Calculated properties

## KLaIn2Br6 (space group R3, #146)
r2SCAN+rVV10 results
ΔEf: -1.55 eV per atom

## YMgTl (space group P-62m, #189)
DFT-r2SCAN results
ΔEf: -0.45 eV per atom

## LiVOsSi (space group F-43m, #216)
SCAN results
ΔEf: -0.56 eV per atom

## NaTlO2 (space group I4_1/amd, #141)
WC results
remark: doubtful: it includes the strain energy of another functional's geometry
ΔEf: -1.15 eV per atom

## lithium monosilicide (LiSi) (space group I4_1/a, #88)
DFT-r2SCAN results
ΔEf: -0.21 eV per atom
experimental value: formation enthalpy -37 kJ/mol (at 298 K, from hydrogen sorption equilibria)

## plutonium(III) oxybromide (PuOBr) (space group P4/nmm, #129)
DFT-r2SCAN results
remark: doubtful: it includes the strain energy of another functional's geometry
ΔEf: -3.01 eV per atom
experimental value: formation enthalpy -206.4 kcal/mol (298 K)

## Hf4AlC2As (space group P-6m2, #187)
DFT-HSE06 results
remark: doubtful: it includes the strain energy of another functional's geometry
ΔEf: -0.93 eV per atom

## C14 zirconium dialuminide
DFT-r2SCAN results
ΔEf: -0.61 eV per atom
experimental value: formation enthalpy -168.9 kJ/mol (C14 Laves, MgZn2 type (hP12), 298 K, solution calorimetry in liquid Al)

## SnPb3SSe3 (space group R3m)
MS0 results
ΔEf: -0.46 eV per atom

## PtSiO3 (space group C2/m)
r2SCAN+rVV10 results
ΔEf: -1.75 eV per atom

## BiSb2Te4 (space group R-3m, #166)
vdW-DF3-opt2 results
ΔEf: -0.09 eV per atom

## AgNb4S8 (space group R3m, #160)
r2SCAN+rVV10 results
ΔEf: -1.14 eV per atom

## Sc2RuCo (space group P4/mmm)
DFT-HSE06 results
remark: doubtful: it includes the strain energy of another functional's geometry
ΔEf: -0.48 eV per atom

## ScGeSe3 (space group Cmc21)
r2SCAN+D4 results
ΔEf: -1.03 eV per atom

## Ra2Ag5AmS6 (space group C2/m)
DFT-r2SCAN results
ΔEf: -1.13 eV per atom

## VTaNbC3 (space group P4mm)
DFT-HSE06 results
ΔEf: -0.62 eV per atom